First-principles data

PET-OMat-S (machine-learned potential) gives PbCoRuO6 in P312 (-0.75% [0001] uniaxial strain) an average volume per atom of 12.5 Å^3/atom.
r2SCAN meta-GGA predicts that CuZnAl in P21/m has an unsigned quadrupole coupling constant (QCC) of Zn of 7.56 MHz, a highest-frequency Zn NQR line of 2.18 MHz, an electric field gradient (EFG) Vzz at aluminum nuclei of 1.19 ×10²¹ V/m², an Al-site field-gradient asymmetry parameter of 0.42, an unsigned quadrupole coupling constant (QCC) of Al of 4.22 MHz and a highest-frequency Al NQR line of 1.22 MHz.
PBEsol+DMFT gives Pt2NiCo in Pmmm (Pmmm-type order, 17% pairs of dissimilar atoms) a highest long-lived on-site d-electron moment in the paramagnetic (PM) phase of 1.249 Bohr magnetons, a largest instantaneous d-shell magnetic moment of 1.792 Bohr magnetons and a m*/m_band of 2.322.
HSE06 hybrid DFT predicts that GaAlAg2Mg12 in Cmmm has a density of states N(E) averaged over approximately EF ± 0.4 eV of 0.290 states/eV per atom.
r²SCAN+rVV10 predicts that the cubic CdS(100)/CdSnP2(100) heterojunction, fit 2 (remark: not checked against measurements) has a hole barrier from CdS into CdSnP2 of -0.57 eV and an electron barrier from CdSnP2 into CdS of 0.12 eV.
r²SCAN with HSE06 band edges predicts that Mo on Ta's site in Ta2Pt3Se8 in Pbam (remark: further charges may be stable) has a zero-phonon line (ZPL) for hole capture at q = 0 of 0.81 eV, a reorganisation energy λ for hole capture by a centre of charge 0 of 0.10 eV, a PL band maximum ħω_max for radiative capture of a VBM hole in charge state 0 of 0.71 eV and an emission bandwidth at 300 K for hole capture by a center of charge 0 of 0.17 eV.
r²SCAN with HSE06 band edges predicts that Sb at the As position (Sb_As) in tetragonal As2O5 (lattice site 4a (0.1 0.1 0), host decomposition products as atomic reservoirs) has a midgap formation energy of 0.26 eV.
r2SCAN meta-GGA predicts that the (001) face of Sc2Se2O10Te in P21/c (O-terminated, with O, Se and Te beneath) has a calculated Eg,surf of 4.08 eV.
r2SCAN meta-GGA predicts that substitutional C on the Si site at the NiSi(212)/Si(001) interface (1.69 × 10¹⁴ atoms per square centimeter) (remark: another sort of site lies lower; an idealized interface; this method failed its lab check) has an electron Schottky barrier height of 0.56 eV and a ΦBp of 0.22 eV.
HSE06 hybrid DFT gives InZnKBr4 in P21/m a calculated smallest valence-to-conduction band separation at the same k-point of 4.23 eV and a calculated band gap including spin-orbit coupling of 3.96 eV.
r²SCAN+rVV10 predicts that BiInSn2Te4 in I-4m2 has a rigidity modulus of 23.9 GPa, an E of 61.2 GPa, a Poisson ratio of 0.28, a ρ of 7.00 g/cc, a bulk modulus (K) of 45.8 GPa and an A^U of 3.8.
DFT (PBEsol) gives MnPt in P4/mmm an average volume per atom of 14.0 Å^3/atom. In the lab, it shows a volume of 13.79 Å³/atom (diffraction).
r²SCAN+rVV10 gives MoCdTeO6 in P-421m a vib. free energy (50 K) of 64 meV per atom, a vib. free energy (100 K) of 62 meV per atom, a vib. free energy (200 K) of 49 meV per atom, a vib. free energy (298 K) of 29 meV per atom, a vib. free energy (600 K) of -70 meV per atom and a vib. free energy (1000 K) of -255 meV per atom.
r²SCAN with HSE06 band edges gives As at the Si position (As_Si) in γ-Ca2SiO4 in Pnma (under the most favorable growth conditions for the defect) a formation energy in the +1 charge state with the Fermi level at the valence band maximum of -2.90 eV, a formation energy in the 0 charge state with the Fermi level at the valence band maximum of 1.37 eV and a formation energy in the -1 charge state with the Fermi level at the valence band maximum of 4.85 eV.
DFT (PBEsol) predicts that C3Si5Ge8 in R3m has a lowest zone-center optical phonon frequency (negative if imaginary) of 43.04 cm-1.
r²SCAN+rVV10 predicts that NpLa2Cs3Se6 in C2/m has an energy separation to the next valence band of the same spin of 0.00 eV.
r²SCAN+rVV10 gives amorphous Ga0.31In0.29Sn0.21Zn0.19O1.51 (remark: a learned potential made the glass) a Cahill-Pohl lower limit to the thermal conductivity at 300 K of 0.94 W m⁻¹ K⁻¹, a glass-limit thermal conductivity from Cahill's formula for T ≫ ΘD of 1.1 W m⁻¹ K⁻¹, a longitudinal sound speed cL of 5.01 km/s and a transverse sound velocity vt of 2.58 km/s.
r2SCAN meta-GGA predicts that Bi2PdRuZr2 in I-42d has an average vibrational frequency of the zirconium atoms of 162 cm-1, an average vibrational frequency of the ruthenium atoms of 169 cm-1, an average vibrational frequency of the palladium atoms of 144 cm-1 and an average vibrational frequency of the bismuth atoms of 108 cm-1.
r²SCAN + SOC predicts that Ag2CeBr8 in C2/m has a valence-band spin splitting Δv of 0.00 meV, an α (VB spin splitting) of 0.00 eV Å, a conduction-band spin splitting of 0.00 meV and a coefficient α of the linear-in-k spin splitting in the conduction band of 0.00 eV Å.
r2SCAN meta-GGA gives Cd6S2SeTe3 in Cm an average volume per atom of 30.6 Å^3/atom.
r²SCAN with HSE06 band edges predicts that interstitial Se in Sc2Se2S in C2/m (in the growth that favours it most) has a formation energy in the +2 charge state with the Fermi level at the valence band maximum of 1.44 eV, a formation energy in the +1 charge state with the Fermi level at the valence band maximum of 1.52 eV and a formation energy in the 0 charge state with the Fermi level at the valence band maximum of 1.64 eV.
r2SCAN meta-GGA predicts that RuThBa2O6 in C2/m has an energy above the hull (EAH) of 46 meV per atom, a cohesive energy (E_coh) of 6.16 eV/atom, a ρ of 7.52 g/cc and a formation energy with SOC of -2.824 eV/atom.
r2SCAN meta-GGA gives Fe8MnNb3 in R3m a C11 of 305 GPa, a C12 of 111 GPa, a C13 of 98.1 GPa, a C33 of 313 GPa, a C44 of 96.1 GPa and a C14 of -13.4 GPa.
HSE06 hybrid DFT gives LiNa3Cs2AsP in Pm a ρ of 2.960 g/cc, a mean nearest-neighbour distance of 3.030 Å, a unit cell dimension a of 7.083 Å, a unit-cell edge length b of 4.915 Å, a cell parameter along the c axis of 7.214 Å and a conventional unit cell angle β of 90.65 deg.
r²SCAN+U gives MoYO3 in Pnma a magnetic polarization J of 0.00 T and an energy gain of the FM state over the most stable alternative spin configuration of -59 meV per magnetic atom.
HSE06 + SOC gives the InGaN (12.5% In)/GaN heterojunction (substrate: Al0.5Ga0.5N(0001)) an electron barrier from In0.125Ga0.875N into GaN of 0.385 eV, a calculated band gap Eg of In0.125Ga0.875N of 2.74 eV and a calculated band gap Eg of GaN of 3.29 eV.
r²SCAN with HSE06 band edges gives a vacancy on the O sublattice (V_O) in Ti2PbO6 in C2/m (Wyckoff position 4i (0.35, 0, 0.89), chemical potentials set by the decomposition products) (remark: further charges may be stable) a midgap formation energy of -0.45 eV.
r2SCAN meta-GGA gives ceria (CeO2) in Fm-3m (+1.5% biaxial strain in the (111) plane) a lowest zone-center optical phonon frequency (negative if imaginary) of 255.8 cm-1, an average lattice thermal conductivity at 300 K of 12.16 W m⁻¹ K⁻¹, a lattice thermal conductivity κ⊥ (normal to c) at 300 K of 11.64 W m⁻¹ K⁻¹, a c-axis κ_lat at 300 K of 13.21 W m⁻¹ K⁻¹ and a mean κ_lat of the monoisotopic crystal at T = 300 K of 12.18 W m⁻¹ K⁻¹. Experiment gives unstrained CeO2 (Fm-3m) a thermal conductivity of 12.1 W/(m K) (ceramic, 99+% pure, density 7.0 g/cm3) and a thermal conductivity of 11.5 W/(m K) (ceramic, 311 K, not fully dense, bulk density 6.20 g/cm3, high vacuum apparatus). Experiment gives unstrained CeO2 (cubic, Fm-3m) a thermal conductivity of 12.1 W/(m K).
r²SCAN+rVV10 gives C14H8N2O4 in Pc a C44 of 1.9 GPa, a C55 of 6.0 GPa, a C66 of 3.6 GPa, a C15 of -1.7 GPa, a C25 of -0.4 GPa and a C35 of 2.2 GPa.
r²SCAN+rVV10 gives the interface between Y(0001) and Ta-terminated Ta2B(001) (CuAl2 type) a work of interfacial separation per unit area of 3.04 J/m2, a work of adhesion (limited to the metal's work of cohesion) of 2.42 J/m2, a contact angle (CA) of 0 deg and a separation between the metal and substrate slabs of 2.77 Å.
HSE06 hybrid DFT predicts that RhAg2RbF6 in R-3 has a calculated energy gap of 3.63 eV.
r2SCAN meta-GGA predicts that a vacancy on the Si sublattice neighboring P at the Si position (V_Si–P_Si) in zircon-type ZrSiO4 (remark: P_Si–v_Si can rearrange into a lower defect) has a metastable E(0/-1) - E_VBM of 1.86 eV, a metastable E(-1/-2) - E_VBM of 1.59 eV and a metastable E(-2/-3) - E_VBM of 1.71 eV.